First-principles data

Formula	Symmetry	System	Theory	Remark	Result	expt.
Cd1 S2 Zn1	R3m	[0001]–[112̄0] shear strain: +4.5%	PET-OMat-S (machine-learned potential)	-	E(ε) − E(0) 2.917 meV per atom; shear stress component 0.889 GPa	-
C6 Nb1 Ti5	P3̄m1	uniaxially strained by +3% along [0001]	r2SCAN	without LO-TO splitting	highest phonon wavenumber at q = 0 (without LO–TO splitting) 715 cm-1	-
SrPd2Bi	Pmmn	-	r2SCAN+rVV10	-	incompressibility 49 GPa	-
Po3 Ra1 Sr2	P3̄m1	-	r2SCAN+rVV10	-	E_above_hull 13 meV per atom; cohesive energy Ec 3.90 eV/atom; theoretical density 6.66 g/cm^3; spin-orbit-corrected formation energy per atom -1.647 eV/atom	-
Ag1 Cu1 F3	P4/mmm	-	r2SCAN+U	-	computed bandgap energy 1.57 eV	-
As2 Na1 Pb2 Rb1(112̄0) surface	P3m1	10.7 Å thick	r2SCAN+rVV10	-	surface ionisation energy 3.50 eV	-
SrPb2Sn3Te6	C2/m	-	r2SCAN+rVV10	-	NN Sn–Te separation 3.16 angstrom; NN Pb–Te separation 3.25 angstrom; NN Sr–Te separation 3.28 angstrom	-
MoₓW₁₋ₓSe₂ (x = 0.5)/PtSSe van der Waals heterostructure	-	-	HSE06 with r2SCAN's spin-orbit shift	-	computed band gap Eg of PtSSe 2.111 eV; computed band gap Eg of Mo₀.₅W₀.₅Se₂ 1.759 eV	-
Ba8RhAg2Au	P2/m	-	r2SCAN	-	ρλ along the worst axis 61.5 ×10⁻¹⁶ Ω m²	-
Al4 La4 O15 Sr1 Ti1	Cmmm	CB electrons	r2SCAN + spin-orbit coupling	-	thermopower at room temperature for a doping level of 1e+18 cm⁻³ -678 μV/K; thermopower at room temperature for a doping level of 1e+19 cm⁻³ -480 μV/K; thermopower at room temperature for a doping level of 1e+20 cm⁻³ -283 μV/K; thermopower at room temperature for a doping level of 1e+21 cm⁻³ -98 μV/K	-
AsNO2F6	C2/m	at 1 GPa	optPBE-vdW	-	volume per atom 12.3 Å³ per atom	-
Hf3 Ni4 Sb4	I4̄2m	holes	r2SCAN + spin-orbit coupling	The undoped crystal's own electrons and holes change the coefficient by 10 μV/K or more up to 10¹⁸ per cm³ at 600 K and up to 10¹⁹ at 900 K, and the second set's often at heavier doping and lower temperature too. Those values, of which some even have their sign reversed, hang on the gap, and on giving electrons and holes the same relaxation time. HSE06 gives these bands a gap of 0.84 eV	thermopower at 600 K for a doping level of 1e+18 cm⁻³ 679 μV/K; thermopower at 600 K for a doping level of 1e+19 cm⁻³ 530 μV/K; thermopower at 600 K for a doping level of 1e+20 cm⁻³ 333 μV/K; thermopower at 600 K for a doping level of 1e+21 cm⁻³ 145 μV/K	-
Ga2Te5	C2/m	at 300 K	r2SCAN+rVV10	-	frequency at which the normalised accumulated lattice thermal conductivity reaches 50% 34 cm-1; frequency at which the normalised accumulated lattice thermal conductivity reaches 90% 87 cm-1	-
InTa(PO4)2	C2/m	electrons	HSE06 + spin-orbit coupling	-	thermopower at 600 K for a doping level of 1e+18 cm⁻³ -704 μV/K; thermopower at 600 K for a doping level of 1e+19 cm⁻³ -506 μV/K; thermopower at 600 K for a doping level of 1e+20 cm⁻³ -310 μV/K; thermopower at 600 K for a doping level of 1e+21 cm⁻³ -126 μV/K	-
Sc1 Se1 Te1 Y1	R3m	-	r2SCAN	-	DOS at EF with SOC 0.13 per eV per atom	-
CdSb2	Pna21	-	rev-vdW-DF2	-	hole eff. mass (directional harmonic avg.) 0.342 m_e	-
D019 Fe₃Ga	-	uniaxially strained by +1% along [0001]	PBEsol	-	volume per atom 11.6 Å³ per atom	unstrained Fe3Ga (Pm-3m): volume = 12.45 Å³/atom (diffraction)
A15 Mo₃Os	Pm3̄n	-	PBEsol + spin-orbit coupling	-	λ 1.34; share of the total EPC constant due to the three lowest-frequency phonon branches 29 %; superconducting Tc 16 K; superconducting Tc from anisotropic theory 16 K; McMillan Tc 15 K; superconducting transition temperature from the Allen–Dynes formula 17 K	superconducting temperature = 12.1 K (A15, annealed at 1100 C, order parameter 0.85)
As1 Cu1 Ge1 Zr1	P4/nmm	-	r2SCAN	without LO-TO splitting	highest phonon wavenumber at q = 0 (without LO–TO splitting) 234 cm-1	-
Ca2 Ge2 Rh1	C2/m	-	r2SCAN	-	ρλ along the worst axis 63.0 ×10⁻¹⁶ Ω m²	-
Cu3 Ni5 Zn3	P1	-	r2SCAN	-	Ni 3d PDOS at EF (states/eV/Ni atom) 0.87; Cu 3d PDOS at EF (states/eV/Cu atom) 0.11; Zn 3d PDOS at EF (states/eV/Zn atom) 0.011	-
HfCu2P2	P-3m1	-	r2SCAN	-	incompressibility 140 GPa	-
Bi2 Hf2 Ni4 Sb2 Zr1	I4̄2m	-	r2SCAN	-	r2SCAN Eg w/o SOC 0.69 eV	-
Sc2SbSe	Pmmn	-	PBEsol + spin-orbit coupling	-	plasma frequency 3.3 eV; root-mean-square Fermi velocity 0.43 ×10⁶ m/s; logarithmic moment ωln of the Eliashberg function 20 meV; root-mean-square phonon energy ħω_2 weighted by electron–phonon coupling 22 meV; λ⟨ω²⟩ 110 meV²; phonon energy at which the cumulative electron-phonon coupling λ(ω) reaches half its total 24 meV	-
Au1 Cu1 K2 Se2	C2/m	-	r2SCAN	-	Debye temperature ΘD from the average sound velocity 142.2 K	-
Dy3 Ga1 S6(010) surface	Cmc2₁	terminated by 2 S, with S beneath, from the bulk band edges	r2SCAN	4f levels left out	surface ionisation energy 7.16 eV	-
amorphous As30Ge18Te52	-	-	r2SCAN+rVV10	a learned potential made the glass; this method failed its lab check; its conductivities tend to be low	thermal conductivity (Allen-Feldman, 100 K) 0.120 W/mK; thermal conductivity (Allen-Feldman, 150 K) 0.125 W/mK; thermal conductivity (Allen-Feldman, 200 K) 0.127 W/mK; thermal conductivity (Allen-Feldman, 250 K) 0.128 W/mK; thermal conductivity (Allen-Feldman, 400 K) 0.129 W/mK; thermal conductivity (Allen-Feldman, 500 K) 0.129 W/mK	-
Ba1 S4 Tb2	Pnma	-	r2SCAN+rVV10	-	rigidity modulus 35.0 GPa; Young's modulus E 88.9 GPa; lateral contraction ratio ν 0.27; theoretical density 5.40 g/cm^3; modulus of hydrostatic compression 64.3 GPa; universal anisotropy factor AU 0.14	density = 5.32 g/cm³ (CaFe2O4 type, X-ray density)
beta-Ag₂HgI₄	-	-	r2SCAN+rVV10 and r2SCAN	signs depend on the cell's orientation	d14 44.4 pC/N; d15 5.8 pC/N; d31 0.4 pC/N; d36 34.3 pC/N	-
Cu5 Rb3 Se5	C222₁	wavelength: 633, thickness: 10	r2SCAN+rVV10, from the optical spectrum	-	conduction-electron plasma energy 2.77 eV	-
Ag2 Au1 Ba1 Br8	P1̄	-	r2SCAN+rVV10	-	D(EF) 0.29 per eV per atom	-
H4 Li1 Pd3	Pbam	-	isotropic Eliashberg theory in r2SCAN	-	isotropic Eliashberg Tc 9.2 K	-